Simulation summary

Compound & Space group & Case & Functional & Result & measured \\
\hline
CK$_{4}$O$_{4}$ & C2/c & - & r²SCAN & calculated density 2.76 g/cm^3; formation energy with respect to competing phases 142 meV/atom; cohesive energy (E$_{coh}$) 4.01 eV/atom & - \\
Ge$_{2}$Si$_{3}$ & C2/m & (100) facet, H-passivated thin film, t = 9.8 Å & PBE & E$_{vac}$ − E$_{VBM}$ 4.38 eV & - \\
SrZn2P2 & P-3m1 & - & GLLB-SC & computed band gap 1.51 eV & band gap 1.7 eV (powder, diffuse reflectance) \\
layered perovskite O$_{4}$Sr$_{2}$V & - & - & r2SCAN+U+rVV10 & computed minimum direct energy gap 0.97 eV & O4Sr2V (I4/mmm): band gap 0.2 eV (film, optical conductivity) \\
Co$_{2}$CrS$_{6}$ & Pnnm & - & PBE & enthalpy of formation -0.44 eV/atom & - \\
InGaSe2 & - & sheet, two layers, parallel, Se over In & PBE+D3(BJ) & bilayer binding energy 0.298 J/m2 & - \\
Hf$_{3}$S$_{4}$Se$_{2}$ & P3m1 & - & r2SCAN+rVV10 & calculated density 6.51 g/cm^3; formation energy with respect to competing phases 3 meV/atom; cohesive energy (E$_{coh}$) 5.91 eV/atom & - \\
cesium fluoborate (CsBF$_{4}$) & P4/nbm & - & HSE06 & computed band gap 9.48 eV & - \\
Na2SnOTe & Immm & - & optB86b-vdW & average volume per atom 24.9 Å3/atom & - \\
Sc4Ir11B5 & P4/m & - & PBE & calculated density 14.33 g/cm^3; formation energy with respect to competing phases 37 meV/atom; cohesive energy (E$_{coh}$) 7.09 eV/atom; density of states at the Fermi level 0.60 per eV per atom & - \\
B$_{3}$Ru & P$\bar{6}$m2 & - & r²SCAN & formation energy with respect to competing phases 72 meV/atom; density of states at the Fermi level 0.56 per eV per atom & - \\
B$_{2}$Co$_{3}$Y & P6/mmm & - & PET-OMAD-S (machine-learned potential) & average volume per atom 10.5 Å3/atom & volume 11.11 Å³/atom (diffraction) \\
AsBrNa$_{4}$ & I4/mmm & biaxially strained by -3% in the (001) plane & PET-OMAD-S (machine-learned potential) & min. optical phonon freq. at Γ (imag. as negative) 22.48 cm^-1 & - \\
GeMg$_{2}$Ru & F$\bar{4}$3m & - & r²SCAN & computed band gap 0.00 eV & - \\
HfPbSe$_{4}$Tl$_{2}$ & C2/c & - & G0W0 with spin-orbit coupling & computed band gap 1.06 eV & - \\
Cu$_{2}$Fe$_{2}$O$_{5}$S$_{2}$Sr$_{3}$ & I4/mmm & element: Fe & PBEsol+U+V & mean linear-response U 6.40 eV; average metal–ligand intersite Hubbard V from linear response 1.46 eV; fraction of d character at the top of the valence band in PBEsol+U+V 48 % & - \\